{"compound": "YTaO4", "space_group": "C2/m", "method": "DFT-LDA", "remark": "doubtful", "hole effective mass m_h* harmonically averaged over directions [m0]": 8.882}
{"compound": "cubic BAs", "system": "ε_biax = -1.2% in the (001) plane", "method": "DFT (PBEsol)", "hole effective mass m_h* harmonically averaged over directions [m0]": 0.229, "G_VRH [GPa]": 131.2, "Hill Young's modulus E_H [GPa]": 305.4, "ΔE vs. the undeformed cell [meV/atom]": 4.013, "average in-plane stress (tensile positive) [GPa]": -3.910, "experimental value": "unstrained BAs (cubic, F-43m): Young's modulus 388 GPa (single crystal); unstrained BAs (zinc blende, F-43m): shear modulus 128 GPa (single crystal, from measured elastic constants)"}
{"compound": "w-BN", "space_group": "P63mc", "system": "+2.25% [11-20]/[0001] shear strain", "method": "revPBE", "hole effective mass m_h* harmonically averaged over directions [m0]": 0.693, "ΔE vs. the undeformed cell [meV/atom]": 3.141, "σ_shear [GPa]": 7.483}
{"compound": "stishovite (SiO2)", "system": "pressure: 4 GPa", "method": "TASK", "hole effective mass m_h* harmonically averaged over directions [m0]": 1.238}
{"compound": "3C-SiC", "system": "uniaxial strain ∥ [001]: -1%", "method": "DFT (PBEsol)", "hole effective mass m_h* harmonically averaged over directions [m0]": 0.492, "G_VRH [GPa]": 188.0, "Hill Young's modulus E_H [GPa]": 441.5, "ΔE vs. the undeformed cell [meV/atom]": 1.068, "σ_uniaxial (tensile > 0) [GPa]": -3.127, "experimental value": "unstrained SiC (3C, F-43m): hole mass 0.45 m_e; unstrained SiC (β, F-43m): shear modulus 191 GPa; unstrained SiC (β, zincblende, F-43m): Young's modulus 390 GPa (approximate)"}
{"compound": "rhombohedral Al4C3", "space_group": "R-3m", "system": "at 15 GPa", "method": "DFT (PBE)", "hole effective mass m_h* harmonically averaged over directions [m0]": 0.784}
{"compound": "SrCu2Se2", "space_group": "I4/mmm", "method": "DFT-LDA", "remark": "doubtful", "hole effective mass m_h* harmonically averaged over directions [m0]": 0.984}
{"compound": "RbCaBr2I", "space_group": "Pmma", "system": "uniaxial strain ∥ [001]: -2.4%", "method": "DFT-LDA", "remark": "doubtful", "hole effective mass m_h* harmonically averaged over directions [m0]": 1.103}
{"compound": "Ga2AlBN4", "space_group": "P-42m", "method": "DFT (PBE)", "hole effective mass m_h* harmonically averaged over directions [m0]": 0.628}
{"compound": "BaCd2P2", "space_group": "P-3m1", "system": "+1.6% biaxial strain in the (0001) plane, other dimensions held", "method": "GLLB-SC", "hole effective mass m_h* harmonically averaged over directions [m0]": 0.208}
{"compound": "PbZnSe2", "space_group": "P-4m2", "method": "DFT (PBEsol)", "hole effective mass m_h* harmonically averaged over directions [m0]": 0.418}
{"compound": "KYTe2", "space_group": "R-3m", "system": "at the lattice parameters of KLaTe2", "method": "DFT-LDA", "hole effective mass m_h* harmonically averaged over directions [m0]": 0.328}
{"compound": "NaLaHf2O6", "space_group": "P4/mmm", "method": "TPSS", "remark": "doubtful", "hole effective mass m_h* harmonically averaged over directions [m0]": 1.633}
{"compound": "defect chalcopyrite CdAl2Te4", "space_group": "I-4", "system": "(001) in-plane biaxial strain of +3%, no out-of-plane cell relaxation", "method": "RPBE+D3", "hole effective mass m_h* harmonically averaged over directions [m0]": 0.338}
{"compound": "TaNbO5", "space_group": "Pmc21", "system": "uniaxial strain ∥ [010]: +1.5%", "method": "DFT (PBE)", "remark": "doubtful", "hole effective mass m_h* harmonically averaged over directions [m0]": 5.385}
{"compound": "ScAlO3", "space_group": "R-3", "method": "DFT (PBE)", "remark": "doubtful", "hole effective mass m_h* harmonically averaged over directions [m0]": 2.004}
{"compound": "TiGeSiO6", "space_group": "P2", "method": "mBJ", "remark": "doubtful", "hole effective mass m_h* harmonically averaged over directions [m0]": 3.594}
{"compound": "ordered CdS0.5Se0.5", "space_group": "P-4m2", "system": "uniaxial strain ∥ [001]: -1%", "method": "DFT (PBEsol)", "hole effective mass m_h* harmonically averaged over directions [m0]": 0.193, "ΔE vs. the undeformed cell [meV/atom]": 0.262, "σ_uniaxial (tensile > 0) [GPa]": -0.258}
{"compound": "ScInGa2O6", "space_group": "P-3m1", "system": "(1+1) SL", "method": "DFT (r2SCAN)", "hole effective mass m_h* harmonically averaged over directions [m0]": 2.453}
{"compound": "fluorite CdF2", "space_group": "Fm-3m", "system": "ε_biax = +1.6% in the (001) plane", "method": "DFT-LDA", "remark": "doubtful", "hole effective mass m_h* harmonically averaged over directions [m0]": 2.664}
{"compound": "zinc-blende InP", "space_group": "F-43m", "system": "-2.4% uniaxial strain along [110]", "method": "PBE+D3", "hole effective mass m_h* harmonically averaged over directions [m0]": 0.122, "experimental value": "unstrained InP (F-43m): hole mass 0.42 m_e (density-of-states)"}
{"compound": "alpha-quartz BeF2", "space_group": "P3121", "method": "DFT-LDA", "remark": "doubtful", "hole effective mass m_h* harmonically averaged over directions [m0]": 5.476}
{"compound": "CaMg2Sb2", "space_group": "P-3m1", "system": "ε_biax = -1.5% in the (0001) plane", "method": "mBJ", "hole effective mass m_h* harmonically averaged over directions [m0]": 0.284}
{"compound": "ordered Hf0.5Zr0.25Ti0.25O2", "space_group": "R3m", "method": "DFT (r2SCAN)", "hole effective mass m_h* harmonically averaged over directions [m0]": 0.745}
{"compound": "GeC", "space_group": "R-3m", "system": "uniaxial strain ∥ [0001]: +2.4%", "method": "DFT (PBEsol)", "remark": "doubtful: the gap is so narrow that the bands may be inverted", "hole effective mass m_h* harmonically averaged over directions [m0]": 0.303}
{"compound": "CdZnS2", "space_group": "P63mc", "method": "rev-vdW-DF2", "hole effective mass m_h* harmonically averaged over directions [m0]": 0.367}
{"compound": "TiO2-II", "space_group": "Pbcn", "system": "+1% uniaxial strain along [001]", "method": "MS2", "hole effective mass m_h* harmonically averaged over directions [m0]": 1.427, "experimental value": "unstrained TiO2 (anatase, I41/amd): hole mass 0.8 m_e (298 K)"}
{"compound": "reidite (ZrSiO4)", "space_group": "I41/a", "method": "DFT (PBE)", "hole effective mass m_h* harmonically averaged over directions [m0]": 1.578}
{"compound": "ordered Hf0.25Zr0.25Ti0.5O2", "space_group": "C222", "method": "DFT (PBEsol)", "remark": "doubtful", "hole effective mass m_h* harmonically averaged over directions [m0]": 2.559}
{"compound": "cubic GaP", "system": "ε_biax = -0.75% in the (001) plane", "method": "DFT (PBE)", "hole effective mass m_h* harmonically averaged over directions [m0]": 0.194, "ΔE vs. the undeformed cell [meV/atom]": 0.990, "average in-plane stress (tensile positive) [GPa]": -1.021, "experimental value": "unstrained GaP (F-43m): hole mass 0.6 m_e (weighted average)"}
{"compound": "Bi5SbSeTe8", "system": "2D sheet, in-plane ε_xx = ε_yy = -2%", "method": "DFT (r2SCAN)", "hole effective mass m_h* harmonically averaged over directions [m0]": 0.339, "ΔE vs. the undeformed cell [meV/atom]": 6.757, "average in-plane stress σ_2D (+ tensile, − compressive) [N/m]": -1.681}
{"compound": "MgZnTe2", "space_group": "P63mc", "method": "LDA+U", "hole effective mass m_h* harmonically averaged over directions [m0]": 0.287}